Computed values

* tetragonal Ni8In2Bi (P4/mmm): r²SCAN mean atomic volume 14 Å3/atom
* cubic lutetia: B3LYP formation energy from the elements -3.9 eV atom⁻¹ [measured: formation enthalpy -1878 kJ/mol (powder, 298 K, combustion calorimetry)]
* zinc-blende GaAs (F-43m), interstitial Pt: r2SCAN with HSE06 band edges (remark: further charges may be stable) emission linewidth at 300 K for electron capture by the +1 charge state 0.21 eV
* hexagonal Ni3RuIr3 (P63/m): r²SCAN formation energy from the elements 0.0 eV atom⁻¹
* Sr2PtZn3Sn4 (P-4m2): r²SCAN average interband contribution to Im(ε) in the 800–2500 nm range 32
* tetragonal Sc5Si2Sb (I4/mcm): r²SCAN Sc 3d projected DOS at the Fermi level (states/eV per Sc atom) 0.97, Si 3p projected DOS at the Fermi level (states/eV per Si atom) 0.15, Sb 5s projected DOS at the Fermi level (states/eV per Sb atom) 0.009, Sb 5p projected DOS at the Fermi level (states/eV per Sb atom) 0.053
* orthorhombic Al5N3PAs (Imm2): r²SCAN length of lattice vector a 3.470 angstrom, unit-cell edge length b 3.471 angstrom, c lattice constant 23.31 angstrom, ρ_calc 3.345 g cm⁻³, average nearest-neighbour interatomic distance 2.065 angstrom, shortest bond length from As to its first coordination sphere 2.341 angstrom
* orthorhombic Li8Pr7Ge10 (Cmmm): r²SCAN product of resistivity and electron mean free path along the least favourable axis 160 ×10⁻¹⁶ Ω m²
* KLaSiSe4 (P21): r2SCAN+rVV10 and r2SCAN effective e_33 along the optimum direction 0.75 C/m², maximum longitudinal piezoelectric coefficient d_33* 16.2 pC/N, highest shear-mode piezoelectric charge coefficient 17.8 pC/N, hydrostatic d coefficient magnitude 10.1 pC/N, highest longitudinal piezoelectric coefficient g 123 mV m/N, square of the maximum thickness-mode electromechanical coupling factor 8.6 %
* Rb4Ru2OCl10 (I4/mmm): r2SCAN with spin–orbit coupling SOC-induced valence-band spin splitting 0.00 meV, valence-band spin-splitting coefficient α 0.00 eV Å, conduction-band spin splitting 0.00 meV, linear spin-splitting coefficient of the conduction band 0.00 eV Å
* rhombohedral Tl3Bi3NpS8 (R-3m): r2SCAN+rVV10 Bader partial charge averaged over Tl sites 0.63 e, Bader partial charge averaged over Bi sites 1.36 e, Bader partial charge averaged over Np sites 2.01 e, Bader partial charge averaged over S sites -1.00 e
* tetragonal Ni2ZnAl (P4/mmm): r²SCAN formation energy from the elements -0.5 eV atom⁻¹